Within DFT (r2SCAN), Ca2MgSbN (P4/mmm) is found to have a Mg quadrupolar coupling magnitude of 23.9 MHz, a position of the highest-frequency peak in the magnesium NQR spectrum of 7.17 MHz, a principal component of the electric field gradient at the antimony site of -15.6 ×10²¹ V/m², a (Vxx − Vyy)/Vzz at the Sb site of 0.00, a Sb quadrupolar coupling magnitude of 205 MHz and a position of the highest-frequency peak in the antimony NQR spectrum of 61.5 MHz.

Ti3Sc5N8(10-11) (R-3m, rhombohedral) (top layer half a layer of Sc2Ti2, then 4 N) was studied in DFT (r2SCAN), where its work function equals 3.52 eV.

Within r2SCAN+rVV10, CuSn2Sb3 (Cc) is found to have a principal component of the electric field gradient at the copper site of 1.69 ×10²¹ V/m², a (Vxx − Vyy)/Vzz at the Cu site of 0.84, a Cu quadrupolar coupling magnitude of 8.97 MHz and a position of the highest-frequency peak in the copper NQR spectrum of 4.98 MHz.

Within DFT-PBEsol, TaCrAs2 (P-3m1, trigonal) is found to have a transverse acoustic velocity vT in polycrystalline form of 2.778 km s⁻¹ and a θD from elastic constants of 361.5 K.

BNbO4 (I-4, tetragonal) was studied in SCAN, where its cell volume per atom equals 17.6 Å^3/atom. As measured, BNbO4 (I41/amd) has a volume of 8.81 Å³/atom (diffraction).

Within DFT (r2SCAN), PtNiTa2 (P4mm, tetragonal) is found to have a mean imaginary part of the interband dielectric function from 800 to 2500 nm of 27.

Electrons in TaLaBa2O6 (R-3, rhombohedral) was studied in HSE06 + spin-orbit coupling, where its Seebeck coefficient S at T = 600 K and doping concentration 1e+18 cm⁻³ equals -718 μV K⁻¹, its Seebeck coefficient S at T = 600 K and doping concentration 1e+19 cm⁻³ equals -520 μV K⁻¹, its Seebeck coefficient S at T = 600 K and doping concentration 1e+20 cm⁻³ equals -327 μV K⁻¹ and its Seebeck coefficient S at T = 600 K and doping concentration 1e+21 cm⁻³ equals -143 μV K⁻¹.

Cu3RuLa2 (Cm, monoclinic) was studied in DFT (r2SCAN), where its orbital-resolved DOS at EF for La 5d (eV⁻¹ per La atom) equals 0.43, its orbital-resolved DOS at EF for La 4f (eV⁻¹ per La atom) equals 0.058, its orbital-resolved DOS at EF for Ru 4d (eV⁻¹ per Ru atom) equals 0.63 and its orbital-resolved DOS at EF for Cu 3d (eV⁻¹ per Cu atom) equals 0.081.

Within DFT (r2SCAN), Cu2AgBaF8 (I-4, tetragonal) is found to have a crystallographic density Dx of 5.41 g/cm^3.

Within DFT (r2SCAN), niobium arsenide (NbAs) (I41md, tetragonal) is found to have a frequency of the lowest Γ-point optical mode (negative values denote imaginary frequencies) of 148.1 1/cm.

rubidium pentasulfide (Rb2S5) (P212121, orthorhombic) was studied in DFT (r2SCAN) (remark: signs depend on the cell's orientation), where its second-order nonlinear coefficient d14 equals -2.10 pm/V.

Within DFT (r2SCAN), Ba2NdRuO6 (Fm-3m) (remark: has imaginary modes; without LO-TO splitting) is found to have a highest Γ-point phonon frequency of 775 1/cm.